Calculated properties

formula	symmetry	case	functional	remark	result	expt.
beta-silicon nitride	-	magnesium–magnesium defect pair (Mg_{Si}–Mg_{Si})	HSE06	the host may rearrange around Mg_Si–Mg_Si(0); the host may rearrange around Mg_Si–Mg_Si(-1)	acceptor ionization energy (1-/0) 1.12 eV; (1-/0) acceptor level below the conduction band 4.65 eV	-
C₁₁H₁₄N₂O	C2/c, no. 15	-	r2SCAN+rVV10	-	shortest C–H bond length 1.09 angstrom; shortest C–N bond length 1.16 angstrom; shortest C–O bond length 1.22 angstrom	-
Heusler Ni₂NbSn	-	-	revPBE+D3	-	volume per atom 14.2 Å³/atom	volume = 14.74 Å³/atom (diffraction)
MnFe(BO₃)₂	P-1, no. 2	-	HSE06	-	high-frequency dielectric constant 4.42; optical index n 2.10; linear birefringence 0.212; sub-gap reflectivity R 0.126; clamped-ion polarisability 11.5 Å³ per formula unit	-
C₁₂H₈AgN₅O₃	C2, no. 5	at 4 GPa	r2SCAN+D3(BJ)	doubtful	hole effective mass (harmonic mean over directions) 3.917 m_0	-
LaAl₃(BO₃)₄	R32, no. 155	-	r2SCAN	-	effective mass of holes in the a–b plane 1.6 m_0; effective hole mass along the crystallographic c axis 5.5 m_0	-
Re₃B₄	P6₃/mmc, no. 194	(20-21)-oriented surface	r2SCAN	-	surface energy σ 3.52 J m⁻²	-
CeCrTiO6	P42nm	-	r2SCAN+U	-	magnetization M 0.22 Bohr magnetons per atom	-
Ca₃Ir₄Ge₄	I-43m, no. 217	(211)-oriented surface, CaIrGe termination above 2 Ir	r2SCAN	-	E_vac − EF 3.76 eV	-
CaMn2Al9	P6/mmm	-	r2SCAN	-	size of the Mn NMR quadrupolar coupling CQ 13.7 MHz; highest ν_NQR(Mn) 4.06 MHz	-
Co3BeSi4	R-3m	-	PBEsol	-	ωln 26.2 meV; defect-free London length λL 48 nm; superconducting coherence length in the clean limit 2658 nm; λep⟨(ħω)²⟩ 371 meV²	-
Ti₂IrGa	Cmmm, no. 65	-	r2SCAN	-	interband ε2 at 0.5 eV 70; interband ε2 at 0.75 eV 37; interband ε2 at 1 eV 28; interband ε2 at 1.25 eV 25; interband ε2 at 1.5 eV 23; interband ε2 at 2 eV 22	-